DFT results

tetragonal MgZn<sub>4</sub>Te<sub>5</sub> [I-4, No. 82]
functional: hybrid DFT (HSE06)
computed smallest direct gap: 2.400 eV

chalcopyrite AgAlTe<sub>2</sub>, at 8 GPa
functional: PBEsol+D3(BJ)
computed smallest direct gap: 1.499 eV
measured: AgAlTe2 (chalcopyrite, I-42d) at ambient pressure: band gap = 2.27 eV (300 K)

rhombohedral MgZn<sub>4</sub>S<sub>3</sub>Se<sub>2</sub> [R3m, No. 160]
functional: hybrid DFT (HSE06)
computed smallest direct gap: 2.553 eV
directionally averaged hole effective mass (harmonic mean): 0.430 m0

TlMgAlI2Br4 [C2]
functional: DD-r2SCANH
computed smallest direct gap: 5.174 eV

dimorphite (As<sub>4</sub>S<sub>3</sub>), at 0.5 GPa
functional: HSE06+D3
computed smallest direct gap: 2.774 eV

Ca2SnO4 [Pbam], (100) surface, 5.7 Å film
functional: HSE12s
computed smallest direct gap: 2.983 eV
measured: bulk Ca2SnO4 (Pbam): band gap = 5.05 eV

triclinic C<sub>2</sub>ClNO [P-1, No. 2]
functional: PBEsol+D3(BJ)
computed smallest direct gap: 2.837 eV

orthorhombic Zn<sub>3</sub>HgSe<sub>4</sub> [Pmm2, No. 25]
functional: hybrid DFT (HSE06)
computed smallest direct gap: 1.578 eV

orthorhombic Ga<sub>2</sub>SeS [Pmn2<sub>1</sub>, No. 31], nanosheet, 1 layer
functional: GW (G₀W₀@r2SCAN)
computed smallest direct gap: 4.050 eV

monoclinic C<sub>10</sub>H<sub>10</sub>Br<sub>2</sub>N<sub>2</sub>Pd [C2/m, No. 12]
functional: revM06
computed smallest direct gap: 5.555 eV

SrAg2Te2 [C2/c]
functional: hybrid DFT (HSE06)
computed smallest direct gap: 1.819 eV
directionally averaged hole effective mass (harmonic mean): 0.407 m0

monoclinic NbVO<sub>5</sub> [Cc, No. 9], +3% uniaxial strain along [010]
functional: DFT-PBEsol
computed smallest direct gap: 2.148 eV

delafossite YCuO<sub>2</sub> [R-3m, No. 166], +1% uniaxial strain along [11-20]
functional: TASK
computed smallest direct gap: 3.511 eV

zinc-blende ZnSe, +2% biaxial strain in the (110) plane, other dimensions held
functional: revPBE0
computed smallest direct gap: 2.920 eV
measured: unstrained ZnSe (zincblende, F-43m): band gap = 2.7 eV (298 K)

ilmenite ZnSnO<sub>3</sub>, +2.25% shear strain between [11-20] and [0001]
functional: DFT-PBEsol
computed smallest direct gap: 1.540 eV
measured: unstrained ZnSnO3 (R-3): optical gap = 3.7 eV (at an unstated temperature, by optical absorption)

half-Heusler TiRhSb [F-43m]
functional: DFT (LDA)
computed smallest direct gap: 1.615 eV

monoclinic Na<sub>2</sub>AcYS<sub>4</sub> [P2/m, No. 10], at 6 GPa
functional: MS-PBEl
computed smallest direct gap: 2.676 eV

tetragonal Ag<sub>2</sub>CaO<sub>4</sub> [I4<sub>1</sub>/a, No. 88]
functional: HISS
computed smallest direct gap: 3.083 eV

trigonal TiSn<sub>2</sub>SSe<sub>5</sub> [P3m1, No. 156]
functional: evGW0@r2SCAN
computed smallest direct gap: 1.596 eV

Mg2SSe [R-3m], -2% biaxial strain in the (0001) plane
functional: hybrid DFT (HSE06)
computed smallest direct gap: 3.730 eV

rhombohedral KRhO<sub>2</sub> [R3m, No. 160]
functional: hybrid DFT (HSE06)
computed smallest direct gap: 3.545 eV

triclinic Hf<sub>3</sub>PtSe<sub>8</sub> [P1, No. 1], -1% biaxial strain in the (001) plane
functional: HSE06+D3
computed smallest direct gap: 1.139 eV
energy difference ΔE with respect to the unstrained lattice: 1.218 meV atom⁻¹
mean in-plane normal stress in the tension-positive convention: -0.725 GPa

Sn3Ge4S3Se4 [R3m]
functional: BEEF-vdW
remark: doubtful: it relaxed to a cell whose proportions differ from the given one's by over 8%
computed smallest direct gap: 0.533 eV

α-quartz GeO<sub>2</sub>, -1% uniaxial strain along [0001]
functional: AM05
computed smallest direct gap: 3.111 eV
measured: unstrained GeO2 (hexagonal, quartz type, P3121): band gap = 6.6 eV

RbSnAlF₆ [P1, no. 1]
functional: DFT-PBEsol
computed smallest direct gap: 4.865 eV

A-type Y2O3 [P-3m1], +2.25% uniaxial strain along [1-100]
functional: hybrid DFT (HSE06)
computed smallest direct gap: 5.910 eV
measured: unstrained Y2O3 (cubic, Ia-3): band gap = 5.6 eV

MgCdSe2 [Amm2]
functional: DSH
computed smallest direct gap: 2.925 eV

tetragonal SiC [P4<sub>2</sub>/mnm, No. 136], -0.8% biaxial strain in the (001) plane
functional: r2SCANh
computed smallest direct gap: 3.722 eV
measured: unstrained SiC (cubic, F-43m): smallest direct gap = 6.0 eV (300 K)

IrBiSe [P21/c], (100) surface, 12.7 Å film
functional: hybrid DFT (HSE06)
computed smallest direct gap: 0.624 eV

scheelite-type SrWO<sub>4</sub>, +0.75% uniaxial strain along [110]
functional: DFT (r2SCAN)
computed smallest direct gap: 4.949 eV

monoclinic Si [C2/m, No. 12], +2.4% biaxial strain in the (010) plane
functional: DFT (r2SCAN)
computed smallest direct gap: 1.173 eV
measured: unstrained Si (phase not stated): smallest direct gap = 3.4 eV (4 K)

orthorhombic ScTaO<sub>4</sub> (100) [Pmn2<sub>1</sub>, No. 31], 7.8 Å film
functional: DFT (LDA)
computed smallest direct gap: 4.499 eV